Crystal, Space group, measured, Functional, V/N [Å³/atom]
Ir3B2, Imma, -, r²SCAN, 11.8
trigonal Br3La4S2, #164, -, r²SCAN+rVV10, 28.8
Ag2BeGeO4, Pc, -, HSE, 12.0
monoclinic Cu2O19Rb2Si8, #11, volume = 15.23 Å³/atom (diffraction), r²SCAN, 15.3